Computed values

monoclinic LiBeBO3 (Cc)
functional: HSE
calculated least direct gap: 8.58 eV

Y3Au3Sb4 (I-43d)
functional: HSE
calculated least direct gap: 1.11 eV

monoclinic Sr3InGeN2 (P21/m)
functional: r²SCAN+rVV10
formation energy: -0.77 eV per atom

cubic lanthanum hydride (LaH3) (Fm-3m)
functional: PET-OMAD-S (machine-learned potential)
formation energy: -0.15 eV per atom

tetragonal barium cobalt ruthenium boride (BaCo2Ru2B4) (P-4)
functional: GGA-PBE
density: 7.55 g/cm³
energy above competing phases: 84 meV/atom
cohesive energy: 5.84 eV/atom
states at Fermi level: 0.21 per eV per atom

rhombohedral Cs2SnI3Cl3 (R3m)
functional: r²SCAN
formation energy: -1.41 eV per atom

cubic intermetallic W2MoTc (Fm-3m)
functional: r²SCAN
formation energy: 0.02 eV per atom

orthorhombic YTeBr (Pmmn)
functional: r²SCAN+rVV10
density: 4.74 g/cm³
cohesive energy: 4.64 eV/atom

RuO2 (P42/mnm)
functional: LDA
volume: 10.1 Å³ per atom
observed: volume = 10.45 Å³/atom (diffraction)

MgCu2-type LaAl2
functional: GGA-PBE
volume: 22.5 Å³ per atom

orthorhombic rubidium thorium fluoride (RbThF5) (Cmcm)
functional: r²SCAN
net magnetic moment: 0.00 μB per atom

trigonal cadmium mercury zinc sulfide (CdHgZn2S4) (P3m1)
functional: PBE+D4
hole mass (harmonic mean over directions): 0.301 m_e

Cs2SiI6 (Fm-3m)
functional: r²SCAN+rVV10
net magnetic moment: 0.00 μB per atom

hexagonal lithium barium phosphide (Li2Ba2P) (P63/mmc)
functional: r²SCAN
formation energy: -0.52 eV per atom

rhombohedral rhodium telluride (Rh3Te8) (R-3)
functional: r²SCAN
volume: 25.0 Å³ per atom

tetragonal strontium zinc tungsten nitride (Sr2ZnWN4) (I-4)
functional: HSE
calculated band gap: 3.32 eV

monoclinic cesium lutetium fluoride (Cs2LuF5) (Cm)
functional: r²SCAN
calculated band gap: 6.20 eV

PaBO4 (I41/amd)
functional: r²SCAN
volume: 10.9 Å³ per atom

monoclinic potassium tungsten chloride (K2WCl6) (C2/m)
functional: r²SCAN+U
formation energy: -1.63 eV per atom
observed: K2WCl6 (Fm-3m): formation enthalpy = -1380 kJ/mol (single crystal, 298 K)

orthorhombic intermetallic Rb4AgSnBi2 (Pma2)
functional: r²SCAN+rVV10
volume: 40.4 Å³ per atom

tetragonal manganese iridium phosphide (MnIrP) (P4/nmm)
functional: r²SCAN+rVV10
density: 10.76 g/cm³
energy above competing phases: 178 meV/atom
cohesive energy: 5.33 eV/atom
states at Fermi level: 0.57 per eV per atom

monoclinic cesium silver fluoride (CsAg2F5) (C2/c), element: Ag
functional: r²SCAN+U+V (U and V by linear response)
largest moment of an atom by r2SCAN+U+V: 0.59 μB

Bi2GeTeSe3 (R3m)
functional: r²SCAN
electronic permittivity: 21.70

tetragonal magnesium zinc telluride (MgZnTe2) (P-4m2)
functional: PET-OMAD-S (machine-learned potential)
volume: 30.6 Å³ per atom